First-principles data

r2SCAN meta-GGA run on phase Egg (AlSiO4H) finished: field gradient Vzz (Al) = 0.95 ×10²¹ V/m², field gradient's asymmetry (Al) = 0.28, quadrupole coupling size (Al) = 3.38 MHz, highest NQR line (Al) = 0.999 MHz, field gradient Vzz (H) = 2.50 ×10²¹ V/m², field gradient's asymmetry (H) = 0.07
RPBE run on Ti5BaO11 (P2_1/c, No. 14) finished: volume = 13 Å³/atom; vs observed: volume = 11.77 Å³/atom (diffraction)
r2SCAN+D3(BJ)-ATM run on ordered Al0.75In0.25P0.75As0.25 (Pmm2, No. 25) finished: lowest optical phonon at the zone centre (negative if imaginary) = 78.25 cm⁻¹, mean electronic relative permittivity = 8.027, long-wavelength refractive index (mean over directions) = 2.833
r2SCAN meta-GGA run on VK2PN4 (I-4, No. 82) finished: mean electron effective mass = 2.60 m_e
r2SCAN+rVV10 run on PmNd2Tl3Se6 (C2/m, No. 12) finished: mean Bader charge (Tl) = 0.57 e, mean Bader charge (Nd) = 1.86 e, mean Bader charge (Pm) = 1.86 e, mean Bader charge (Se) = -1.21 e
r2SCAN meta-GGA run on V5S8 (P-1, No. 2) finished: elastic constant (C24) = 2.1 GPa, elastic constant (C25) = -3.8 GPa, elastic constant (C26) = -8.4 GPa, elastic constant (C34) = 7.4 GPa, elastic constant (C35) = -0.8 GPa, elastic constant (C36) = 0.3 GPa
r2SCAN with spin–orbit coupling run on ordered In0.875Al0.125As (F-43m, No. 216), hole carriers (remark: The undoped crystal's own electrons and holes change the coefficient by 10 μV/K or more up to 10¹⁸ per cm³ at 600 K and up to 10¹⁹ at 900 K, and the second set's often at heavier doping and lower temperature too. Those values, of which some even have their sign reversed, hang on the gap, and on giving electrons and holes the same relaxation time. r2SCAN usually makes a gap too narrow. HSE06 gives these bands a gap of 0.63 eV) finished: Seebeck coefficient at 600 K (doping 1e+18 per cm³) = 220 μV/K, Seebeck coefficient at 600 K (doping 1e+19 per cm³) = 373 μV/K, Seebeck coefficient at 600 K (doping 1e+20 per cm³) = 198 μV/K, Seebeck coefficient at 600 K (doping 1e+21 per cm³) = 79 μV/K
r2SCAN+rVV10 run on Bi2Mg (Cmcm, No. 63) finished: colour CIELAB (L*) = 86, colour CIELAB (a*) = 0.00, colour CIELAB (b*) = 5, colour CIELAB (C*) = 5
r2SCAN meta-GGA run on RuFeLaP2 (I-4m2, No. 119) finished: states at the Fermi level per eV per atom of its element (La 5d) = 0.85, states at the Fermi level per eV per atom of its element (La 4f) = 0.14, states at the Fermi level per eV per atom of its element (Fe 3d) = 1.23, states at the Fermi level per eV per atom of its element (Ru 4d) = 0.52, states at the Fermi level per eV per atom of its element (P 3p) = 0.23
DFT (PBEsol) run on HfZr5C3N3 (Cm) finished: volume = 12 Å³/atom
r2SCAN meta-GGA run on ordered Mg0.8Cd0.2S (I-4m2, No. 119), temperature: 300 K finished: median speed (heat carriers along the worst direction) = 2.7 km/s, median lifetime (heat carriers along the worst direction) = 130 ps
r2SCAN+SOC run on In3Au4Sb (I4/mmm, No. 139) (remark: doubtful) finished: density of states within about 0.4 eV of the Fermi level = 0.338 states/eV per atom
HSE03 run on Pb3Ti4Y4Ge (I4mm, No. 107) (remark: doubtful) finished: volume = 24 Å³/atom
r2SCAN meta-GGA run on Sr3ScIrO6 (R-3c) finished: mean electron effective mass = 1.40 m_e
r2SCAN meta-GGA run on PtPdNi2 (Pmmm, No. 47) finished: field gradient Vzz (Ni) = 2.88 ×10²¹ V/m², field gradient's asymmetry (Ni) = 0.44, quadrupole coupling size (Ni) = 11.3 MHz, highest NQR line (Ni) = 5.82 MHz, field gradient Vzz (Pd) = 1.67 ×10²¹ V/m², field gradient's asymmetry (Pd) = 0.63
r2SCAN meta-GGA run on Pt6Nb4Ti5B18 (R-3m, No. 166) finished: calculated band gap = 0.0 eV